Ba2STe (space group R-3m) by DFT-PBEsol => lowest ω_opt(Γ) (< 0 if imaginary) 72.24 cm⁻¹, isotropically averaged linear thermal expansion coefficient (TEC) at 300 K 14.05 ppm/°C, overall Grueneisen parameter (T = 300 K) 1.449, molar heat capacity at constant pressure and 300 K 99.28 J/(mol K), entropy (298.15 K) 179.76 J/(mol K)
PtMoHf2 (space group Fm-3m) by DFT-PBEsol => lowest ω_opt(Γ) (< 0 if imaginary) 134.8 cm⁻¹, isotropically averaged linear thermal expansion coefficient (TEC) at 300 K 7.019 ppm/°C, overall Grueneisen parameter (T = 300 K) 1.786, molar heat capacity at constant pressure and 300 K 97.92 J/(mol K), entropy (298.15 K) 147.08 J/(mol K)
TiSi3O8 (space group P2/m) by DFT-r2SCAN => lowest ω_opt(Γ) (< 0 if imaginary) 144.6 cm⁻¹, isotropically averaged linear thermal expansion coefficient (TEC) at 300 K 4.666 ppm/°C, overall Grueneisen parameter (T = 300 K) 1.340, molar heat capacity at constant pressure and 300 K 182.2 J/(mol K), entropy (298.15 K) 123.0 J/(mol K)
CGeSi4 (space group Imm2) by PET-OMAD-S (machine-learned potential) => lowest ω_opt(Γ) (< 0 if imaginary) 110.1 cm⁻¹, isotropically averaged linear thermal expansion coefficient (TEC) at 300 K 3.022 ppm/°C, overall Grueneisen parameter (T = 300 K) 0.508, molar heat capacity at constant pressure and 300 K 116.82 J/(mol K), entropy (298.15 K) 118.08 J/(mol K)
BaMg2SbBi (space group P3m1) by DFT-r2SCAN => lowest ω_opt(Γ) (< 0 if imaginary) 61.10 cm⁻¹, isotropically averaged linear thermal expansion coefficient (TEC) at 300 K 13.62 ppm/°C, CTE perpendicular to c at 300 K 12.41 ppm/°C, CTE ∥ c at 300 K 16.03 ppm/°C, overall Grueneisen parameter (T = 300 K) 1.292, molar heat capacity at constant pressure and 300 K 121.60 J/(mol K)
WB4 (space group P63/mmc) by PET-OMAD-S (machine-learned potential) => lowest ω_opt(Γ) (< 0 if imaginary) 86.72 cm⁻¹, isotropically averaged linear thermal expansion coefficient (TEC) at 300 K 5.569 ppm/°C, overall Grueneisen parameter (T = 300 K) 1.416, molar heat capacity at constant pressure and 300 K 75.80 J/(mol K), entropy (298.15 K) 59.15 J/(mol K)
MgAs2O6 (space group P-31m) by PET-OMAD-S (machine-learned potential) => lowest ω_opt(Γ) (< 0 if imaginary) 186.3 cm⁻¹, isotropically averaged linear thermal expansion coefficient (TEC) at 300 K 8.321 ppm/°C, CTE perpendicular to c at 300 K 6.123 ppm/°C, CTE ∥ c at 300 K 12.72 ppm/°C, overall Grueneisen parameter (T = 300 K) 1.147, molar heat capacity at constant pressure and 300 K 156.69 J/(mol K)
HfScBa2O6 (space group Fm-3m) by PET-OMAD-S (machine-learned potential) => lowest ω_opt(Γ) (< 0 if imaginary) 62.14 cm⁻¹, isotropically averaged linear thermal expansion coefficient (TEC) at 300 K 7.942 ppm/°C, overall Grueneisen parameter (T = 300 K) 1.328, molar heat capacity at constant pressure and 300 K 216.1 J/(mol K), entropy (298.15 K) 270.2 J/(mol K)
V2MoCr (space group Fm-3m) by DFT-PBEsol => lowest ω_opt(Γ) (< 0 if imaginary) 245.5 cm⁻¹, isotropically averaged linear thermal expansion coefficient (TEC) at 300 K 6.623 ppm/°C, overall Grueneisen parameter (T = 300 K) 1.612, molar heat capacity at constant pressure and 300 K 92.84 J/(mol K), entropy (298.15 K) 100.28 J/(mol K)
TaHfB4 (space group P6/mmm) by DFT-PBEsol => lowest ω_opt(Γ) (< 0 if imaginary) 146.6 cm⁻¹, isotropically averaged linear thermal expansion coefficient (TEC) at 300 K 5.091 ppm/°C, overall Grueneisen parameter (T = 300 K) 1.543, molar heat capacity at constant pressure and 300 K 98.34 J/(mol K), entropy (298.15 K) 87.06 J/(mol K)
RuMo (space group Pmma) by DFT-PBEsol => lowest ω_opt(Γ) (< 0 if imaginary) 83.40 cm⁻¹, isotropically averaged linear thermal expansion coefficient (TEC) at 300 K 8.320 ppm/°C, overall Grueneisen parameter (T = 300 K) 2.664, molar heat capacity at constant pressure and 300 K 50.10 J/(mol K), entropy (298.15 K) 70.06 J/(mol K)
AgPtMg2 (space group Fm-3m) by DFT-PBEsol => lowest ω_opt(Γ) (< 0 if imaginary) 90.00 cm⁻¹, isotropically averaged linear thermal expansion coefficient (TEC) at 300 K 16.33 ppm/°C, overall Grueneisen parameter (T = 300 K) 2.079, molar heat capacity at constant pressure and 300 K 97.04 J/(mol K), entropy (298.15 K) 144.56 J/(mol K)
MgSi2 (space group R-3m) by DFT-r2SCAN => lowest ω_opt(Γ) (< 0 if imaginary) 170.6 cm⁻¹, isotropically averaged linear thermal expansion coefficient (TEC) at 300 K 13.56 ppm/°C, CTE perpendicular to c at 300 K 7.442 ppm/°C, CTE ∥ c at 300 K 25.79 ppm/°C, overall Grueneisen parameter (T = 300 K) 1.485, molar heat capacity at constant pressure and 300 K 67.02 J/(mol K)
TaHfN2 (space group P-3m1) by PET-OMAD-S (machine-learned potential) => lowest ω_opt(Γ) (< 0 if imaginary) 110.5 cm⁻¹, isotropically averaged linear thermal expansion coefficient (TEC) at 300 K 7.373 ppm/°C, CTE perpendicular to c at 300 K 12.13 ppm/°C, CTE ∥ c at 300 K -2.135 ppm/°C, overall Grueneisen parameter (T = 300 K) 2.063, molar heat capacity at constant pressure and 300 K 81.20 J/(mol K)
Cu2InAlO4 (space group P2/m) by DFT-PBEsol => lowest ω_opt(Γ) (< 0 if imaginary) 53.83 cm⁻¹, isotropically averaged linear thermal expansion coefficient (TEC) at 300 K 5.392 ppm/°C, overall Grueneisen parameter (T = 300 K) 0.877, molar heat capacity at constant pressure and 300 K 154.32 J/(mol K), entropy (298.15 K) 168.56 J/(mol K)
Ca2Nb2O7 (space group C2/m) by PET-OMAD-S (machine-learned potential) => lowest ω_opt(Γ) (< 0 if imaginary) 82.43 cm⁻¹, isotropically averaged linear thermal expansion coefficient (TEC) at 300 K 6.348 ppm/°C, overall Grueneisen parameter (T = 300 K) 0.816, molar heat capacity at constant pressure and 300 K 213.4 J/(mol K), entropy (298.15 K) 229.2 J/(mol K); vs measured: Ca2Nb2O7 (phase not stated): heat capacity 218.1 J/(mol K) (298.15 K), standard entropy 212.4 J/(mol K) (298.15 K, low-temperature heat capacity)
Mo (space group Pm-3n) by PET-OMAD-S (machine-learned potential) => lowest ω_opt(Γ) (< 0 if imaginary) 125.7 cm⁻¹, isotropically averaged linear thermal expansion coefficient (TEC) at 300 K 5.411 ppm/°C, overall Grueneisen parameter (T = 300 K) 1.682, molar heat capacity at constant pressure and 300 K 23.56 J/(mol K), entropy (298.15 K) 30.52 J/(mol K); vs measured: Mo (Im-3m): heat capacity 23.7 J/(mol K) (298 K), standard entropy 28.7 J/(mol K) (298 K); Mo (bcc, Im-3m): linear thermal expansion coefficient 5.1 10⁻⁶/K (293 K), Grüneisen parameter 1.6 (293 K)
B33 NiHf (space group Cmcm) by PET-OMAD-S (machine-learned potential) => lowest ω_opt(Γ) (< 0 if imaginary) 99.45 cm⁻¹, isotropically averaged linear thermal expansion coefficient (TEC) at 300 K 9.560 ppm/°C, overall Grueneisen parameter (T = 300 K) 1.656, molar heat capacity at constant pressure and 300 K 48.50 J/(mol K), entropy (298.15 K) 73.92 J/(mol K)
PdRuSi (space group F-43m) by DFT-PBEsol => lowest ω_opt(Γ) (< 0 if imaginary) 223.9 cm⁻¹, isotropically averaged linear thermal expansion coefficient (TEC) at 300 K 6.741 ppm/°C, overall Grueneisen parameter (T = 300 K) 1.687, molar heat capacity at constant pressure and 300 K 68.64 J/(mol K), entropy (298.15 K) 81.48 J/(mol K)
AlCuBeSe3 (space group Cm) by DFT-PBEsol => lowest ω_opt(Γ) (< 0 if imaginary) 68.48 cm⁻¹, isotropically averaged linear thermal expansion coefficient (TEC) at 300 K 6.799 ppm/°C, overall Grueneisen parameter (T = 300 K) 0.825, molar heat capacity at constant pressure and 300 K 132.66 J/(mol K), entropy (298.15 K) 179.22 J/(mol K)
CdSrO2 (space group R-3m) by DFT-PBEsol => lowest ω_opt(Γ) (< 0 if imaginary) 97.40 cm⁻¹, isotropically averaged linear thermal expansion coefficient (TEC) at 300 K 13.20 ppm/°C, CTE perpendicular to c at 300 K 12.04 ppm/°C, CTE ∥ c at 300 K 15.54 ppm/°C, overall Grueneisen parameter (T = 300 K) 1.793, molar heat capacity at constant pressure and 300 K 90.84 J/(mol K)
BiInSe2 (space group R-3m) by PET-OMAD-S (machine-learned potential) => lowest ω_opt(Γ) (< 0 if imaginary) 58.77 cm⁻¹, isotropically averaged linear thermal expansion coefficient (TEC) at 300 K 18.77 ppm/°C, overall Grueneisen parameter (T = 300 K) 1.550, molar heat capacity at constant pressure and 300 K 100.72 J/(mol K), entropy (298.15 K) 196.64 J/(mol K)
α-HgS by PET-OMAD-S (machine-learned potential) => lowest ω_opt(Γ) (< 0 if imaginary) 32.36 cm⁻¹, isotropically averaged linear thermal expansion coefficient (TEC) at 300 K 29.60 ppm/°C, CTE perpendicular to c at 300 K 45.63 ppm/°C, CTE ∥ c at 300 K -2.461 ppm/°C, overall Grueneisen parameter (T = 300 K) 1.227, molar heat capacity at constant pressure and 300 K 48.32 J/(mol K); vs measured: linear thermal expansion coefficient 18.8 10⁻⁶/K (cinnabar (α), along c, 293 to 473 K), linear thermal expansion coefficient 18.1 10⁻⁶/K (in the basal plane, 293 to 473 K), linear thermal expansion coefficient 18.8 10⁻⁶/K (along c, 293 to 473 K), heat capacity 48.8 J/(mol K) (α (cinnabar), 298 K)
Ga2PAs (space group P21/m) by DFT-PBEsol => lowest ω_opt(Γ) (< 0 if imaginary) 56.15 cm⁻¹, isotropically averaged linear thermal expansion coefficient (TEC) at 300 K 6.555 ppm/°C, overall Grueneisen parameter (T = 300 K) 0.801, molar heat capacity at constant pressure and 300 K 90.92 J/(mol K), entropy (298.15 K) 119.32 J/(mol K); vs measured: GaP0.5As0.5 (alloy, F-43m): linear thermal expansion coefficient 5.91 10⁻⁶/K (lattice constant measurements)